Simulation summary

ordered In<sub>0.5</sub>Al<sub>0.5</sub>Cl<sub>3</sub> (C2) | rev-vdW-DF2 (remark: without LO-TO splitting) | top optical phonon: 365 cm⁻¹
Ti<sub>2</sub>ZrO<sub>6</sub> (C2), V<sub>Zr</sub><sup>×</sup> defect, 36-atom simulation cell, with respect to the elemental phases | DFT-PBEsol | defect formation energy: 15.1 eV
δ-VN, lattice parameters set to TiN values | PBEsol+SOC | density of states within about 0.2 eV of the Fermi level: 0.950 states/eV per atom | mean Fermi velocity: 3.977 10⁵ m/s | largest spin moment on one atom: 0.000 μB
YSrBa<sub>2</sub>O<sub>4</sub> (P2/m) | DFT-r2SCAN | elastic constant (C44): 57.3 GPa | elastic constant (C55): 49.8 GPa | elastic constant (C66): 58.8 GPa | elastic constant (C15): -0.6 GPa | elastic constant (C25): 4.6 GPa | elastic constant (C35): -2.9 GPa
BSeF (Amm2) | HSE06+D3 | lowest optical phonon at the zone centre (negative if imaginary): 61.11 cm⁻¹
Ba4SiP4 (P-43n) | r2SCAN+rVV10 shifted to the HSE06 gap | refractive index at long wavelengths: 2.80 | electronic permittivity: 7.87 | refractive index at 589 nm: 3.58 | onset of direct absorption at 1 per μm: 1.79 eV | theoretical onset above band gap: 0.04 eV | onset of direct absorption at 10 per μm: 2.08 eV
CrSnInCl<sub>6</sub> (P3) | DD-RSH-CAM | largest spin moment on one atom: 2.930 μB
Ta<sub>3</sub>Ti<sub>2</sub>B<sub>6</sub> (Cmmm) | DFT-r2SCAN | electrons per atom (filled shells, Ti 3d): 2.8 | band centre from the Fermi level (filled shells, Ti 3d): -2.01 eV | electrons per atom (filled shells, Ta 5d): 3.9 | band centre from the Fermi level (filled shells, Ta 5d): -3.49 eV | electrons per atom (filled shells, B 2p): 2.6 | band centre from the Fermi level (filled shells, B 2p): -4.74 eV
Ta2Nb2VC5 (R3m), +1.5% biaxial strain in the (0001) plane | MACE-MPA-0 (machine-learned potential) | energy relative to the unstrained cell: 8.764 meV/atom | mean in-plane stress, positive in tension: 8.434 GPa
CrPdLaO<sub>6</sub> (P-31c) | DFT-r2SCAN | quadrupole coupling size (Cr): 28.4 MHz | highest NQR line (Cr): 14.2 MHz | field gradient Vzz (O): 7.67 ×10²¹ V/m² | field gradient's asymmetry (O): 0.72 | quadrupole coupling size (O): 4.74 MHz | highest NQR line (O): 1.31 MHz
AlPd<sub>2</sub> (Pnma), Au<sub>Pd</sub> defect (site 2 of 2), 1 out of 16 | SCAN | density of states within about 0.4 eV of the Fermi level: 0.337 states/eV per atom
ScKCl<sub>4</sub> (Pbcn) | r2SCAN+rVV10 | theoretical least direct gap: 4.40 eV
TaP (I4<sub>1</sub>md), uniaxially strained by -2% along [001] | DFT-PBEsol | theoretical band gap: 0.0 eV [observed: unstrained TaP (I41md): band gap 0 eV (metallic, no gap)]
HfLiCsF<sub>6</sub> (P312) | DFT-r2SCAN | lowest optical phonon at the zone centre (negative if imaginary): 45.95 cm⁻¹ | mean electronic relative permittivity: 1.972 | long-wavelength refractive index (mean over directions): 1.404 | birefringence (extraordinary less ordinary index): 0.000
CuLi<sub>2</sub>As (F-43m) | PET-OMat-S (machine-learned potential) | volume: 13 Å³ per atom
Ru<sub>4</sub>MoZr<sub>5</sub> (P4/mmm) | DFT-r2SCAN | states at the Fermi level: 0.47 per eV per atom